First-principles data

PBEsol, harmonic predicts that orthorhombic RbNa2BN2 [Immm] has a minimum PBEsol ω_opt at Γ (< 0 if imaginary) of 101 cm-1, an ω_max(Γ) (PBEsol, no NAC) of 1633 cm-1, a minimum phonon wavenumber over wave vectors that double the unit cell (DFT-PBEsol, negative when imaginary) of -144 cm-1, a largest imaginary phonon frequency from PBEsol (shown as negative, 0 if none) of -144 cm-1 and a PBEsol highest phonon frequency ω_max of 1713 cm-1.
r2SCAN+rVV10 predicts that tetragonal AgGaSiSe4 [I-4] has a density of 5.11 g/cc and a crystal binding energy relative to isolated atoms of 3.64 eV atom⁻¹. Measurements on AgGaSiSe4 (orthorhombic) find a density of 5.003 g/cm³ (180 K, calculated from X-ray cell).
SevenNet-0 (machine-learned potential) predicts that B2 CoFe (remark: without LO-TO splitting) has a highest-frequency Γ mode without LO–TO splitting of 187 cm-1.
DFT-r2SCAN gives hexagonal V2CN [P6_3/mmc] an average volume per atom of 8.9 A^3/atom.
DFT-HSE06 gives NaTlSb2S4 [C2] a computed E_g^dir of 1.08 eV.
DFT-PBEsol gives δ′-LiAl3 [Pm-3m] (uniaxial [111] strain of +1.5%) a computed bandgap of 0.00 eV.
DFT-r2SCAN gives tetragonal ordered Cs0.5Na0.5Au [I-42d] a density of 6.59 g/cc and a crystal binding energy relative to isolated atoms of 2.30 eV atom⁻¹.
r2SCAN+rVV10 predicts that orthorhombic GdYSe2S [Cmcm] has a computed E_g^dir of 1.24 eV.
DFT-PBEsol gives wurtzite beryllium sulfide a bulk modulus K of 97 GPa. Experiment gives BeS (F-43m) a bulk modulus of 105 GPa.
DFT-PBE gives tetragonal CsMn4As3 [P4/mmm] a formation energy per atom of -0.23 eV atom⁻¹.
DFT-PBE predicts that cubic Li3InH [Pm-3m] has a formation energy per atom of -0.25 eV atom⁻¹.
optB88-vdW predicts that a sheet of AlN has an E_vac − E_VBM of 5.57 eV.